Computed values

Formula & Symmetry & System & Functional & Remark & Magnetization M [μB/atom] & measured \\
\hline
MnNa$_{3}$Np$_{3}$S$_{8}$ & R-3m & - & r2SCAN & - & 1.00 & - \\
CuF & Pnma & - & r2SCAN+U & - & 0.00 & - \\
BaGdO6I & P312 & - & LC-ωPBE & - & 0.78 & - \\
MnCoNiSn & F-43m & on the lattice of MnCoNiAl & WC & - & 1.05 & unstrained MnCoNiSn (F-43m): saturation moment per atom 1.2 μB (5 K, magnetisation isotherm to 50 kOe) \\
FeK$_{3}$Np$_{2}$O$_{9}$ & P-3m1 & - & r2SCAN & - & 0.00 & - \\
CdMg$_{2}$O$_{6}$Pu & R3 & - & r2SCAN+U & - & 0.20 & - \\
Co$_{4}$Fe$_{3}$Ni & P-4m2 & at 3 GPa & HSE06 & - & 2.06 & - \\
AgINi$_{2}$O$_{6}$ & R3 & (0001) in-plane biaxial strain of -2% & GAM & not the ground state & 0.40 & - \\